First-principles data

compound  symmetry  functional  atomic volume [Å³/atom]  measured
AlCuNi2  Fm-3m, cubic  r²SCAN  11.3  -
AlNiHf4  I422, tetragonal  GGA-PBEsol  18.4  -
B2 nickel monoaluminide  -  GGA-PBEsol  11.7  volume 11.96 Å³/atom (diffraction)
TaV2MoC4  R3m, rhombohedral  SOGGA11  10.1  -
C12H10Cl2N2Zn  P-1, triclinic  r²SCAN+rVV10  11.1  -
AlCuAsO  P4/nmm, tetragonal  r²SCAN  13.5  -
AgGe2SiP4  Fmm2  r²SCAN  20.3  -
AlNaSi2N4  Pc, monoclinic  r²SCAN+rVV10  10.4  -